Simulation summary

Compound, Space group, Functional, Result, experimental value
rhombohedral perovskite GaLaO3, -, MACE-MPA-0 (machine-learned potential), volume per atom 12.1 Å3/atom, volume = 11.91 Å³/atom (diffraction)
BaH6MnRu, Fdd2, r2SCAN, computed direct gap Eg^dir 1.09 eV, -
CdSe2Sn, R-3m, PBEsol, E_f -0.45 eV per atom, -
Cs2CuAuS3, Pmma, r2SCAN, computed direct gap Eg^dir 0.87 eV, -
anatase TiO2, I41/amd, PBEsol, Voigt–Reuss–Hill shear modulus 57.14 GPa; polycrystalline Young's modulus (Hill) 155.8 GPa; single-crystal elastic constant C11 358.2 GPa; single-crystal elastic constant C12 153.9 GPa; single-crystal elastic constant C13 148.9 GPa, "TiO2 (rutile, P42/mnm): shear modulus = 110 GPa (298 K); TiO2 (tetragonal): Young's modulus = 283 GPa"
La3N5W, I4/mcm, r2SCAN, energy relative to competing phases -4 meV/atom, -
Cs2CuF4, Cmce, r²SCAN+rVV10, ρ_calc 5.11 g/cm^3; energy relative to competing phases -42 meV/atom; cohesive energy 3.92 eV per atom, -
Au2Cs2Hg, Cm, r2SCAN, computed direct gap Eg^dir 1.14 eV, -